{"compound": "BaAsS3", "space_group": "P21/c", "method": "r²SCAN+rVV10", "CV at 50 K [J/(mol K)]": 40.0, "CV at 100 K [J/(mol K)]": 74.5, "CV at 200 K [J/(mol K)]": 103.0, "CV at 298 K [J/(mol K)]": 113.5, "CV at 600 K [J/(mol K)]": 121.5, "CV at 1000 K [J/(mol K)]": 123.5}
{"compound": "IrSe2", "space_group": "C2/m", "method": "DFT-r2SCAN", "ΔE_hull [meV atom⁻¹]": 25, "cohesive energy (E_coh) [eV/atom]": 4.45, "density of states at the Fermi level [per eV per atom]": 0.22, "unrenormalized Sommerfeld coefficient γ0 [mJ/(mol K²)]": 1.59, "mass density [g cm⁻³]": 9.93, "ΔHf (incl. SOC) [eV/atom]": -0.386}
{"compound": "Ru2RhPt", "space_group": "P4mm", "method": "DFT-r2SCAN", "ΔE_hull [meV atom⁻¹]": 26, "cohesive energy (E_coh) [eV/atom]": 5.93, "density of states at the Fermi level [per eV per atom]": 1.07, "unrenormalized Sommerfeld coefficient γ0 [mJ/(mol K²)]": 10.04, "mass density [g cm⁻³]": 14.84, "ΔHf (incl. SOC) [eV/atom]": -0.003}
{"compound": "LaMgRhIn3", "space_group": "Pmma", "method": "DFT-r2SCAN", "ΔE_hull [meV atom⁻¹]": 0.0, "cohesive energy (E_coh) [eV/atom]": 3.69, "density of states at the Fermi level [per eV per atom]": 0.41, "unrenormalized Sommerfeld coefficient γ0 [mJ/(mol K²)]": 5.82, "mass density [g cm⁻³]": 7.40}
{"compound": "HfPd2Zn", "space_group": "Pmmn", "method": "DFT-r2SCAN", "ΔE_hull [meV atom⁻¹]": 0.0, "cohesive energy (E_coh) [eV/atom]": 4.71, "density of states at the Fermi level [per eV per atom]": 0.47, "unrenormalized Sommerfeld coefficient γ0 [mJ/(mol K²)]": 4.40, "mass density [g cm⁻³]": 11.99, "ΔHf (incl. SOC) [eV/atom]": -0.700}
{"compound": "Sr3In2Sn4", "space_group": "C2/m", "method": "DFT-r2SCAN", "ΔE_hull [meV atom⁻¹]": 37, "cohesive energy (E_coh) [eV/atom]": 3.17, "density of states at the Fermi level [per eV per atom]": 0.14, "unrenormalized Sommerfeld coefficient γ0 [mJ/(mol K²)]": 2.97, "mass density [g cm⁻³]": 5.61, "ΔHf (incl. SOC) [eV/atom]": -0.589}
{"compound": "Sr2ScPd4Sb3", "space_group": "P-4m2", "method": "DFT-r2SCAN", "ΔE_hull [meV atom⁻¹]": 81, "cohesive energy (E_coh) [eV/atom]": 4.08, "density of states at the Fermi level [per eV per atom]": 0.61, "unrenormalized Sommerfeld coefficient γ0 [mJ/(mol K²)]": 14.4, "mass density [g cm⁻³]": 7.29, "ΔHf (incl. SOC) [eV/atom]": -0.905}
{"compound": "Ca2Ni3As", "space_group": "R-3m", "method": "PBEsol+DMFT", "Sommerfeld parameter γ [mJ/(mol K²)]": 9.120}
{"compound": "Ba4In3", "space_group": "R-3", "method": "DFT-r2SCAN", "ΔE_hull [meV atom⁻¹]": 66, "cohesive energy (E_coh) [eV/atom]": 2.65, "density of states at the Fermi level [per eV per atom]": 0.90, "unrenormalized Sommerfeld coefficient γ0 [mJ/(mol K²)]": 14.77, "mass density [g cm⁻³]": 5.24}
{"compound": "SrMgSn", "space_group": "P6_3/mmc", "method": "DFT-r2SCAN", "ΔE_hull [meV atom⁻¹]": 59, "cohesive energy (E_coh) [eV/atom]": 2.86, "density of states at the Fermi level [per eV per atom]": 0.09, "unrenormalized Sommerfeld coefficient γ0 [mJ/(mol K²)]": 0.66, "mass density [g cm⁻³]": 4.18, "ΔHf (incl. SOC) [eV/atom]": -0.610}
{"compound": "ZnGa2GeP4", "space_group": "I-4", "method": "r²SCAN, harmonic, at constant volume", "isochoric heat capacity at 298 K from r2SCAN harmonic lattice dynamics [J/(mol K)]": 173.6}
{"compound": "YSc4Rh2", "space_group": "P21/m", "method": "DFT-r2SCAN", "ΔE_hull [meV atom⁻¹]": 90, "cohesive energy (E_coh) [eV/atom]": 4.99, "density of states at the Fermi level [per eV per atom]": 0.99, "unrenormalized Sommerfeld coefficient γ0 [mJ/(mol K²)]": 16.31, "mass density [g cm⁻³]": 5.14}
{"compound": "Ca2NiRh4B4", "space_group": "Fmmm", "method": "r²SCAN, quasi-harmonic to first order, at constant pressure, with the electrons' part, if any", "constant-pressure heat capacity Cp at 300 K computed with the r2SCAN functional [J/(mol K)]": 230}
{"compound": "Hf5Si3", "space_group": "P63/mcm", "method": "r²SCAN, harmonic, at constant volume", "isochoric heat capacity at 298 K from r2SCAN harmonic lattice dynamics [J/(mol K)]": 182.4}
{"compound": "Cu2O", "space_group": "Pn-3m", "method": "DFT-r2SCAN", "vib. entropy (50 K) [J/(mol K)]": 17.1, "vib. entropy (100 K) [J/(mol K)]": 40.5, "vib. entropy (200 K) [J/(mol K)]": 72.9, "vib. entropy (298 K) [J/(mol K)]": 95.7, "vib. entropy (600 K) [J/(mol K)]": 142.5, "vib. entropy (1000 K) [J/(mol K)]": 179.1, "observed": "standard entropy 92.9 J/(mol K) (cubic, 298 K)"}
{"compound": "Ni2B", "space_group": "I4/mcm", "method": "PBEsol+DMFT", "Sommerfeld parameter γ [mJ/(mol K²)]": 5.598}
{"compound": "YInSe2", "space_group": "R-3m", "method": "DFT-PBEsol", "S at 298.15 K [J/(mol K)]": 175.48}
{"compound": "Ti8FeZn3", "space_group": "P4/mmm", "method": "DFT-r2SCAN", "ΔE_hull [meV atom⁻¹]": 11, "cohesive energy (E_coh) [eV/atom]": 4.04, "density of states at the Fermi level [per eV per atom]": 0.75, "unrenormalized Sommerfeld coefficient γ0 [mJ/(mol K²)]": 21.4, "mass density [g cm⁻³]": 5.65}
{"compound": "Sr3Cu4Au2", "space_group": "C2/m", "method": "DFT-r2SCAN", "ΔE_hull [meV atom⁻¹]": 61, "cohesive energy (E_coh) [eV/atom]": 3.42, "density of states at the Fermi level [per eV per atom]": 0.35, "unrenormalized Sommerfeld coefficient γ0 [mJ/(mol K²)]": 7.47, "mass density [g cm⁻³]": 7.25, "ΔHf (incl. SOC) [eV/atom]": -0.338}
{"compound": "La4YGa5", "space_group": "P4/mmm", "method": "DFT-r2SCAN", "ΔE_hull [meV atom⁻¹]": 74, "cohesive energy (E_coh) [eV/atom]": 4.03, "density of states at the Fermi level [per eV per atom]": 0.45, "unrenormalized Sommerfeld coefficient γ0 [mJ/(mol K²)]": 10.6, "mass density [g cm⁻³]": 6.35}
{"compound": "MoMnRuZn", "space_group": "F-43m", "system": "lattice parameters set to MoMnFeZn values", "method": "PBEsol+DMFT", "Sommerfeld parameter γ [mJ/(mol K²)]": 23.308}
{"compound": "La2Pd2Si", "space_group": "Immm", "method": "PBEsol+DMFT", "Sommerfeld parameter γ [mJ/(mol K²)]": 4.785}
{"compound": "Th2Cu", "space_group": "I4/mcm", "method": "DFT-r2SCAN", "ΔE_hull [meV atom⁻¹]": 11, "cohesive energy (E_coh) [eV/atom]": 5.34, "density of states at the Fermi level [per eV per atom]": 1.10, "unrenormalized Sommerfeld coefficient γ0 [mJ/(mol K²)]": 7.80, "mass density [g cm⁻³]": 11.47, "ΔHf (incl. SOC) [eV/atom]": -0.092}
{"compound": "TiNiPdGa", "space_group": "F-43m", "method": "DFT-r2SCAN", "ΔE_hull [meV atom⁻¹]": 49, "cohesive energy (E_coh) [eV/atom]": 4.64, "density of states at the Fermi level [per eV per atom]": 0.83, "unrenormalized Sommerfeld coefficient γ0 [mJ/(mol K²)]": 7.84, "mass density [g cm⁻³]": 8.53}
{"compound": "La3Ir3Si2", "space_group": "Pnma", "method": "DFT-r2SCAN", "ΔE_hull [meV atom⁻¹]": 16, "cohesive energy (E_coh) [eV/atom]": 6.32, "density of states at the Fermi level [per eV per atom]": 0.64, "unrenormalized Sommerfeld coefficient γ0 [mJ/(mol K²)]": 12.00, "mass density [g cm⁻³]": 10.05, "ΔHf (incl. SOC) [eV/atom]": -0.996}
{"compound": "BaSrHg2Pb2", "space_group": "P3m1", "method": "DFT-r2SCAN", "ΔE_hull [meV atom⁻¹]": 0.0, "cohesive energy (E_coh) [eV/atom]": 2.35, "density of states at the Fermi level [per eV per atom]": 0.10, "unrenormalized Sommerfeld coefficient γ0 [mJ/(mol K²)]": 1.38, "mass density [g cm⁻³]": 8.93, "ΔHf (incl. SOC) [eV/atom]": -0.667}
{"compound": "V7Cu", "space_group": "I4/mmm", "method": "PBEsol+DMFT", "Sommerfeld parameter γ [mJ/(mol K²)]": 32.616}
{"compound": "PuGa2", "space_group": "P6/mmm", "method": "DFT-r2SCAN", "ΔE_hull [meV atom⁻¹]": 0.0, "cohesive energy (E_coh) [eV/atom]": 3.51, "density of states at the Fermi level [per eV per atom]": 0.75, "unrenormalized Sommerfeld coefficient γ0 [mJ/(mol K²)]": 5.31, "mass density [g cm⁻³]": 10.46, "ΔHf (incl. SOC) [eV/atom]": -0.526, "observed": "density 9.77 g/cm³ (AlB2 type, X-ray), formation enthalpy -189.9 kJ/mol (solution calorimetry)"}
{"compound": "orthorhombic CaHfO3", "space_group": "Pnma", "method": "r²SCAN, quasi-harmonic to first order, at constant pressure, with the electrons' part, if any", "constant-pressure heat capacity Cp at 300 K computed with the r2SCAN functional [J/(mol K)]": 101.5}
{"compound": "MoTa2W3", "space_group": "Cmm2", "method": "PBEsol+DMFT", "Sommerfeld parameter γ [mJ/(mol K²)]": 7.098}
{"compound": "MgPt4PdSb", "space_group": "P4/mmm", "system": "(001) in-plane biaxial strain of -0.75%", "method": "PBEsol+DMFT", "Sommerfeld parameter γ [mJ/(mol K²)]": 5.187}
{"compound": "La2ScCo9", "space_group": "R-3m", "method": "DFT-r2SCAN", "ΔE_hull [meV atom⁻¹]": 115, "cohesive energy (E_coh) [eV/atom]": 4.51, "density of states at the Fermi level [per eV per atom]": 0.81, "unrenormalized Sommerfeld coefficient γ0 [mJ/(mol K²)]": 23.0, "mass density [g cm⁻³]": 7.87}